1. rhombohedral scandium tin carbide Sc2SnC (space group R-3m): DFT-r2SCAN worst-axis resistivity scaling figure of merit ρ0 × λ 49.7 ×10⁻¹⁶ Ω m²
2. monoclinic potassium lithium mercury selenide KLiHgSe2 (space group C2/m): DFT-HSE06 calculated minimum vertical gap between the valence and conduction bands 1.62 eV, calculated SOC-corrected band gap 1.53 eV, calculated smallest same-k valence-to-conduction gap with SOC 1.53 eV
3. trigonal CaTiTeO6 (space group P312): DFT-r2SCAN gravimetric heat capacity at constant volume (298 K) 0.526 J/g·K
4. rhombohedral MgTeS3 (space group R3c): r2SCAN+rVV10 ε(0) 27.1
5. YbAgSn (space group P-6m2): DFT-r2SCAN avg. Bader charge (Yb) 1.38 e, avg. Bader charge (Ag) -0.67 e, avg. Bader charge (Sn) -0.71 e
6. L12 YPt3 (space group Pm-3m): DFT-PBEsol shear elastic modulus 84 GPa, E 220 GPa
7. lacunar spinel GaV4S8 (space group F-43m): DFT-PBEsol calculated band-gap energy 0.00 eV; vs observed: band gap = 0.26 eV (cubic lacunar spinel, single crystal, 300 K, infrared reflectivity)
8. monoclinic lithium nickel oxide Li2NiO3 (space group C2/m), holes: r2SCAN+U + spin-orbit coupling thermopower at 600 K for a doping level of 1e+18 cm⁻³ 783 uV/K, thermopower at 600 K for a doping level of 1e+19 cm⁻³ 585 uV/K, thermopower at 600 K for a doping level of 1e+20 cm⁻³ 388 uV/K, thermopower at 600 K for a doping level of 1e+21 cm⁻³ 203 uV/K
9. Ga4Ti3O12 (space group C2/m): DFT-r2SCAN shear elastic modulus 87 GPa, E 225 GPa
10. ScVSbO6 (space group C2/c): r2SCAN+U root-mean-square displacement of Sc along one axis at 0 K 0.043 Å, root-mean-square displacement of V along one axis at 0 K 0.038 Å, root-mean-square displacement of Sb along one axis at 0 K 0.030 Å, root-mean-square displacement of O along one axis at 0 K 0.053 Å
11. tetragonal intermetallic Sc2Pd9Sn (space group P4/mmm): DFT-r2SCAN avg. Bader charge (Sc) 1.67 e, avg. Bader charge (Pd) -0.47 e, avg. Bader charge (Sn) 0.88 e
12. monoclinic intermetallic W3Mo8 (space group C2/m): DFT-r2SCAN Fermi-level DOS including spin-orbit effects 0.50 per eV per atom